DFT results

sodium thallium indium iodide (NaTlIn₂I₈) (No. 119) was studied in r2SCAN+rVV10, where its volume equals 46.6 Å³ per atom.
Within DFT (r2SCAN), the Ca-Mg-In compound Ca₂MgIn₉ (No. 123) is found to have a unscreened plasma energy of free electrons of 6.79 eV, a least unscreened plasma energy over polarisations of 6.11 eV, a lowest plasmon of 11.44 eV, a plasmonic quality −ε1/ε2 at 633 nm of 1.8, a sunlight absorbed by an opaque piece of 16 % and a daylight through a 10 nm film of 19 %.
Within r2SCAN+rVV10 with HSE06 band edges, a chlorine dopant on an oxygen site in bismuth tungsten oxide (Bi₆WO₁₂) (No. 148) (18f (0.04, 0.17, 0.88), growth conditions giving the lowest defect formation energy) (remark: further charges may be stable) is found to have a formation energy with Fermi level at valence band top (charge +1) of 0.00 eV and a formation energy with Fermi level at valence band top (charge 0) of 2.90 eV.
CoPt3Ni4 (Imm2) was studied in PBEsol+DMFT, where its largest lasting moment of a d shell in the paramagnet equals 1.434 μB, its largest instantaneous moment of a d shell equals 1.833 μB and its mass enhancement of the quasiparticles equals 2.367.
Within DFT (r2SCAN), the (010) surface of γ-CuMoO4 (P-1) (ending in O over O, Cu, MoO and O, from the bulk band edges) is found to have a surface electron affinity of 5.75 eV.
actinium palladium ruthenium oxide (AcPdRuO₆) (No. 163) was studied in hybrid DFT (HSE06), where its theoretical least direct gap equals 2.51 eV.
Within DFT (r2SCAN), hafnium indium gallium phosphide (Hf₄InGaP₂) (No. 187) is found to have a volume of 19.8 Å³ per atom.
monoclinic K₃CoC₆N₆ was studied in DFT (r2SCAN) (remark: without LO-TO splitting), where its highest zone-center phonon equals 2209 cm⁻¹.
Within r2SCAN+rVV10, strontium magnesium arsenide (Sr₂MgAs₂) (No. 36) is found to have a formation energy of -1.28 eV per atom.
strontium magnesium germanide (SrMg₂Ge) (No. 129) was studied in DFT (r2SCAN), where its states at the Fermi level equals 0.14 per eV per atom.
The (100) face of Nb-Pd compound NbPd (No. 12) (13.6 Å thin film) was studied in DFT (LDA), where its theoretical band gap equals 0.00 eV.
Within r2SCAN+rVV10, In₂BaTe₂Se₂ (No. 66) is found to have a formation energy of -1.09 eV per atom.
the Ba-Pt-Bi compound BaPtBi₃ (No. 31) was studied in r2SCAN+rVV10, where its resistivity times mean free path along worst axis equals 26.8 ×10⁻¹⁶ Ω m².
Within r2SCAN+rVV10, C₁₀H₁₂CdO₈ (No. 15) is found to have an electron density of states mass of 8.4 m_e, an effective density of conduction states at 300 K of 6.1e+20 per cm³, a distance to the next conduction band of 0.00 eV, a hole mass of 7.2 m_e, a hole density of states mass of 13 m_e and an effective density of valence states at 300 K of 1.2e+21 per cm³.
A bismuth-on-indium antisite defect in bismuth indium selenide (BiInSe₃) (No. 160) (in the growth environment that most promotes this defect) was studied in r2SCAN+rVV10 with HSE06 band edges (remark: further charges may be stable), where its formation energy with Fermi level at valence band top (charge 0) equals 0.09 eV.
Within r2SCAN+rVV10, calcium thorium nitride (Ca₂ThN₂) (No. 166) is found to have a volume of 21.0 Å³ per atom.
Within DFT (LDA), calcium bismuth sulfide (CaBi₂S₄) (No. 166) (remark: without LO-TO splitting) is found to have a highest zone-center phonon of 278 cm⁻¹.
aragonite-type PrBO₃ was studied in r2SCAN+rVV10, where its density equals 5.59 g/cm³ and its energy above competing phases equals -92 meV/atom.
calcium vanadium oxide (Ca₆VO₈) (No. 139) was studied in r2SCAN+U, where its volume equals 13.8 Å³ per atom.
rubidium thallium plutonium chloride (RbTl₂PuCl₆) (No. 14) was studied in r2SCAN+U, where its electrons per atom (filled shells, Pu 5f) equals 5.2, its band centre from the valence band top (filled shells, Pu 5f) equals -0.55 eV, its electrons per atom (filled shells, Cl 3p) equals 5.5 and its band centre from the valence band top (filled shells, Cl 3p) equals -2.67 eV.
Within DFT (r2SCAN), the Ho-Ir-Sn compound HoIrSn (No. 189) is found to have a nearest neighbours (Ir–Sn) of 2.75 Å and a nearest neighbours (Ho–Ir) of 2.98 Å.
Within hybrid DFT (HSE06), titanium telluride (TiTe) (No. 194) is found to have a theoretical band gap of 0.00 eV.
cesium nickel plutonium fluoride (Cs₂Ni₃PuF₁₂) (No. 12) was studied in r2SCAN+U, where its nearest neighbours (Ni–F) equals 1.96 Å, its nearest neighbours (Pu–F) equals 2.18 Å and its nearest neighbours (Cs–F) equals 3.18 Å.
Within hybrid DFT (HSE06), monoclinic Ga2S3 (Cc) is found to have a theoretical band gap of 2.92 eV. In experiments on it, the band gap is 3.05 eV (monoclinic, single crystal, 300 K, thermoreflectance).